DFT results

Compound	Space group	System	Method	Remark	Result	experiment
Ca2LaRh	Pnma	-	r²SCAN	-	mean atomic volume 31.4 Å³ per atom	-
CsNaPuO3	P21/m	-	r²SCAN	-	m*_h,b 0.83 m₀	-
Ti6RuAlC4	P-6m2	-	PET-MAD-S 1.6 (machine-learned potential)	-	VRH shear modulus G 98.47 GPa; E_VRH 250.4 GPa; elastic stiffness coefficient c11 346.5 GPa; elastic stiffness coefficient c12 88.74 GPa; elastic stiffness coefficient c13 110.9 GPa; elastic stiffness coefficient c33 329.6 GPa	-
S	P3221	-	r²SCAN+rVV10 shifted to the HSE06 gap	-	ordinary index n_o at 589 nm (E ⊥ c) 2.21; refractive index at 589 nm for light polarized along c 3.00	S (Fddd): refractive index 2.038 (native sulphur); S (orthorhombic, Fddd): refractive index 2.04 (at 589 nm, single value)
Y2NiGa2	C2/m	-	r²SCAN	-	mean atomic volume 20.4 Å³ per atom	-
Ru2PtIn	I4/mmm	-	PET-MAD-S 1.6 (machine-learned potential)	-	VRH shear modulus G 80.04 GPa; E_VRH 212.4 GPa; elastic stiffness coefficient c11 292.4 GPa; elastic stiffness coefficient c12 151.1 GPa; elastic stiffness coefficient c13 168.3 GPa; elastic stiffness coefficient c33 280.6 GPa	-
Ca4Al2Sn5	P2/m	-	r²SCAN	-	small-sphere absorption in water over the 400–700 nm range 13 μm²/μm³; small-sphere absorption in water over the 700–1350 nm range 6.7 μm²/μm³	-
C5H5AgO4	C2/c	-	r²SCAN+rVV10	-	b-axis electron effective mass 1.3 m₀; conduction-band effective mass at 2° from the c axis 3.4 m₀; electron eff. mass (2° off the (100) normal) 23 m₀	-
La4Pt3Sn	Pmm2	-	r²SCAN	-	average interband dielectric loss factor ε″ over the 800–2500 nm band 28	-
Mg4As2O9	P-3c1	-	HSE	-	computed min. direct gap 5.58 eV; computed band-gap energy (incl. SOC) 5.55 eV; theoretical density 4.45 g/cm3; formation energy ΔE_cp relative to the most competing phases 85 meV per atom	-
Ho2NiB4O10	P21/c	-	r²SCAN+U	-	bulk/shear modulus ratio 1.65; longitudinal speed of sound 7.73 km/s; shear wave velocity 4.47 km/s; mean sound speed 4.97 km/s; Debye temperature T_D 713 K; κ_L,min 2.2 W/(m·K)	-
CoNi3H8	Pm-3m	-	PBEsol with the coupling to phonons	-	γ 7.16 mJ/(mol K²)	-
La2Rh4CuGa3	P-4m2	-	r²SCAN	-	imaginary dielectric function ε_2 (interband only) at 0.5 eV 73; imaginary dielectric function ε_2 (interband only) at 0.75 eV 42; imaginary dielectric function ε_2 (interband only) at 1 eV 35; imaginary dielectric function ε_2 (interband only) at 1.25 eV 33; imaginary dielectric function ε_2 (interband only) at 1.5 eV 27; imaginary dielectric function ε_2 (interband only) at 2 eV 24	-
Co4MnSe8	F-43m	-	r²SCAN	-	computed energy gap E_g in the insulating spin channel 1.11 eV	-
Sr4Te3S	P2/c	(121) face, Sr-terminated, with Sr2Te3S beneath, from the bulk band edges	r²SCAN+rVV10	-	surface electron affinity 2.52 eV	-
Li2Co(SO4)2	P21/c	-	HSE	-	high-frequency dielectric constant ε_∞ 2.49; refractive index 1.58; birefringence δ 0.013; electronic zero-frequency reflectivity R(0) 0.050; α_e 11.9 Å³ per formula unit	-
delafossite CuFeO2	-	-	PET-OMat-S (machine-learned potential)	-	mean atomic volume 11.8 Å³ per atom	volume 11.41 Å³/atom (diffraction)
cubic MnZrF6	-	+0.5% biaxial strain in the (001) plane	GGA-PBEsol	-	mean atomic volume 17.4 Å³ per atom	-
LaCo4Sn12	Im-3	-	r²SCAN	-	N(E_F) 0.49 per eV per atom	-
CaMgPd2	P4/mmm	-	r²SCAN	-	imaginary dielectric function ε_2 (interband only) at 3 eV 5.2; imaginary dielectric function ε_2 (interband only) at 5 eV 4.4	-
Ti3Nb2Ge3	P63/mcm	pair: Nb Ti	a learned potential, in random cells that it relaxed and DFT didn't	-	E_ord (MLIP energies, cells relaxed with the MLIP and not DFT) -9 meV per atom	-
BeHg4Se3S2	Imm2	at 4 GPa	GGA-PBEsol	-	mean atomic volume 23.4 Å³ per atom	-
ScZrNS	R3m	-	r²SCAN	-	average interband dielectric loss factor ε″ over the 800–2500 nm band 31	-
Hf2NbAu	P4/mmm	-	RPA@r²SCAN	-	ΔH_f -0.25 eV per atom	-
RbMnF4	P21/c	-	r²SCAN+U	-	computed E_g 2.06 eV	-
Pb5SnS6	P4/mmm	-	PET-MAD-S 1.6 (machine-learned potential)	-	mean atomic volume 26.5 Å³ per atom	-
LaYNi2Ge2	P-3m1	-	r²SCAN	-	Re ε_r at 633 nm wavelength -6.2; ε″(633 nm) 9.9	-
UO2(OH)2	Pbca	-	r²SCAN+rVV10	-	nearest-neighbour O–H distance 0.98 Å; nearest-neighbour U–O distance 1.80 Å	-
Mn5VO8	C2/m	-	r²SCAN+U and HSE06	has imaginary modes	high-frequency dielectric constant ε_∞ 4.65; refractive index 2.16; birefringence δ 0.033; electronic zero-frequency reflectivity R(0) 0.134; α_e 21.2 Å³ per formula unit; highest polar LO phonon frequency 867 1/cm	-
Mg4HfAg	P4/mmm	-	PET-MAD-S 1.6 (machine-learned potential)	-	elastic stiffness coefficient c44 54.57 GPa; VRH Poisson's ratio 0.306; longitudinal acoustic velocity (polycrystalline average) 4.044 km/s; transverse sound velocity v_t of the polycrystalline aggregate 2.138 km/s; Debye temperature from elastic constants 259.7 K	-
Al4SbAs3	P-43m	(210) surface, ending in half a plane of SbAs over Al, from the bulk band edges	r²SCAN+rVV10	-	E_vac − E_VBM 5.67 eV	-
V2SiN2S2	P-6m2	-	r²SCAN	-	length of lattice vector a 3.007 Å; c-axis lattice parameter 10.31 Å; theoretical density 4.565 g/cm3; mean distance to the closest neighbouring atom 2.073 Å	-